Simulation summary

PET-OMAD-S (machine-learned potential) gives orthorhombic TaVMo (Imma) a bulk modulus of 209 GPa.
r²SCAN gives MgSi (P21/m) a bulk modulus of 65 GPa.
GGA-PBEsol gives trigonal LiMgZnPS (P3m1) a bulk modulus of 68 GPa.
MACE-MPA-0+D3(BJ) (machine-learned potential) predicts that rhombohedral Sb4Se3 (R-3m) has a bulk modulus of 43 GPa.
r²SCAN+rVV10 gives AgCuZnSnSe4 (I-4) a bulk modulus of 62 GPa.
r²SCAN gives tetragonal GdMo2Al4 (I4/mmm) a bulk modulus of 138 GPa.
In experiments on VCrAlC (MAX 211, P63/mmc), the bulk modulus is 219 GPa (anvil cell compression). r²SCAN predicts that hexagonal VCrAlC (P-6m2) has a bulk modulus of 169 GPa.
GGA-PBEsol gives Al6N4PAs (P3m1) (on the lattice of Ga6N4PAs) a bulk modulus of 102 GPa.
r²SCAN predicts that cubic Cs2NaCrF6 (Fm-3m) has a bulk modulus of 43 GPa.
r²SCAN gives cubic Tm4Rh7Ge6 (Im-3m) a bulk modulus of 154 GPa.
r²SCAN gives Zr4CoNi3 (Pmm2) a bulk modulus of 143 GPa.
r²SCAN+rVV10 gives rhombohedral La8Bi4AsTe3 (R-3m) a bulk modulus of 58 GPa.
As measured, In2Se3 (P61) has a bulk modulus of 28.2 GPa (powder, synchrotron X-ray diffraction to 3 GPa). r²SCAN+rVV10 predicts that gamma-diindium triselenide (P6_1) has a bulk modulus of 28 GPa.
r²SCAN predicts that tetragonal Rh2CuGa (P4/mmm) has a bulk modulus of 215 GPa.
r²SCAN gives trigonal Ti4Sn2CN (P-3m1) a bulk modulus of 143 GPa.
r²SCAN gives tetragonal SrSiP2 (I-42d) a bulk modulus of 60 GPa.
r²SCAN gives tetragonal Rb2VOF5 (I4mm) a bulk modulus of 20 GPa.
r²SCAN gives tetragonal Cr3Rh4Ge (I4/mmm) a bulk modulus of 198 GPa.
r²SCAN predicts that orthorhombic VNiB3 (Cmcm) has a bulk modulus of 287 GPa.
r²SCAN+U gives monoclinic MgZn2V3O8 (C2/m) a bulk modulus of 178 GPa.
r²SCAN gives monoclinic Rb2NaCa4CuI12 (C2/m) a bulk modulus of 13 GPa.
PET-OMat-S (machine-learned potential) predicts that triclinic CoS2O7 (P-1) has a bulk modulus of 38 GPa.
r²SCAN predicts that monoclinic Y2PdGa2 (C2/m) has a bulk modulus of 87 GPa.
r²SCAN gives orthorhombic Ti3VZn4 (Pmmm) a bulk modulus of 114 GPa.